Co1 La2 Sr1 in P-3m1, No. 164
functional: DFT-r2SCAN
formation energy per atom: 0.04 eV atom⁻¹

copper germanium selenide in Cc, No. 9
functional: HSE12s
calculated band-gap energy: 0.59 eV
experiment: band gap = 0.81 eV (300 K, optical absorption edge)

Sr2Ag2ZrSe2S3 in C2/m
functional: SevenNet-0+D3(BJ) (machine-learned potential)
aggregate shear-wave velocity VS: 1.986 km/s
θD^el: 233.8 K

Ti2Fe3Si in Immm
functional: r²SCAN+rVV10
G: 157 GPa
Young modulus: 386 GPa

Au2 Mn3 Pd3 in Cmmm, No. 65
functional: r²SCAN + SOC
orbital moment per Au atom (M ∥ c): 0.010 Bohr magnetons
orbital moment μL of Au for b-axis magnetisation: 0.015 Bohr magnetons

Ag1 Ga5 Zn6 in Pmmm, No. 47
functional: DFT-r2SCAN
density of states at the Fermi energy: 0.25 per eV per atom

Sc2TeSe2 in Immm, at 300 K
functional: r²SCAN+rVV10
frequency at 50% cumulative lattice thermal conductivity for 100 nm grains: 80 cm-1
frequency at 90% cumulative lattice thermal conductivity for 100 nm grains: 171 cm-1

Ba2 Ir1 Sn4 Zn3 in P-4m2, No. 115
functional: DFT-r2SCAN
principal component of the electric field gradient at the barium site: -2.16 ×10²¹ V/m²
η of the EFG at Ba: 0.96
absolute value of eQV_zz/h at the barium nucleus: 12.3 MHz
highest ν_NQR(Ba): 7.05 MHz

Cs3MnH5 in I4/mcm
functional: DFT-r2SCAN
mean Mn spin magnetic moment including the spin polarization it induces: 5 Bohr magnetons

beta-silver(I) molybdate, hole-type charge carriers
functional: HSE06 + SOC
Seebeck coefficient (1e+18 cm⁻³ doping, 300 K): 631 uV/K
Seebeck coefficient (1e+19 cm⁻³ doping, 300 K): 434 uV/K
Seebeck coefficient (1e+20 cm⁻³ doping, 300 K): 251 uV/K
Seebeck coefficient (1e+21 cm⁻³ doping, 300 K): 130 uV/K

Li3LaAs2 in P-3m1
functional: DFT-r2SCAN
Li RMS displacement per axis at 298 K: 0.140 Å
La RMS displacement per axis at 298 K: 0.082 Å
As RMS displacement per axis at 298 K: 0.088 Å

TiCoIn in P-62m
functional: DFT-r2SCAN
Ti 3d PDOS at EF (states/eV/Ti atom): 0.77
Co 3d PDOS at EF (states/eV/Co atom): 0.56
In 5s PDOS at EF (states/eV/In atom): 0.013
In 5p PDOS at EF (states/eV/In atom): 0.32

C20H26MnN4O12S2 in P-1
functional: r²SCAN+rVV10
N 2p electron count per atom (filled states): 3.2
occupied N 2p band center relative to the valence band maximum: -6.21 eV
H 1s electron count per atom (filled states): 0.5
occupied H 1s band center relative to the valence band maximum: -7.56 eV
Mn 3d electron count per atom (filled states): 5.2
occupied Mn 3d band center relative to the valence band maximum: -1.67 eV

B6 Li1 Nb2 in P6/mmm, No. 191
functional: DFT-r2SCAN
B–B nearest-neighbor distance: 1.75 Å
closest Li–B contact distance: 2.41 Å
closest Nb–B contact distance: 2.43 Å

Al1 V6 W5 in Immm, No. 71
functional: DFT-r2SCAN
density of states at the Fermi energy: 0.71 per eV per atom

Rh8 Sc1 in I4/mmm, No. 139
functional: DFT-r2SCAN
interband ε2 at 3 eV: 17
interband ε2 at 5 eV: 6.3